{"compound": "monoclinic AgCuSe6", "space_group": "C2/m", "system": "+2% biaxial strain in the (100) plane", "method": "r²SCAN-L", "calculated electronic band gap [eV]": 0.00}
{"compound": "monoclinic C18H16N6", "space_group": "P2_1/c", "method": "HSE06", "calculated electronic band gap [eV]": 4.05}
{"compound": "tetragonal CoCuAl", "space_group": "I4mm", "system": "at 8 GPa", "method": "N12", "calculated electronic band gap [eV]": 0.00}
{"compound": "tetragonal TbPO4", "space_group": "I4_1/amd", "method": "HSEsol", "remark": "4f levels left out", "calculated electronic band gap [eV]": 7.89}
{"compound": "α-PbO2-type SnO2", "space_group": "Pbcn", "method": "r²SCANh", "calculated electronic band gap [eV]": 3.09, "experiment": "SnO2 (Pbcn): band gap 3.74 eV (film, optical transmission)"}
{"compound": "tetragonal Ti8PtAg3", "space_group": "P4/mmm", "method": "r2SCAN", "calculated electronic band gap [eV]": 0.00}
{"compound": "triclinic ZnCd3In2P2N8", "space_group": "P1", "method": "PBEsol", "calculated electronic band gap [eV]": 0.53}
{"compound": "trigonal RhSn4", "space_group": "P3_121", "method": "LDA", "calculated electronic band gap [eV]": 0.00}